What is the electron affinity of ytterbium (Yb)? It is zero or negative, since the atom doesn't bind an extra electron.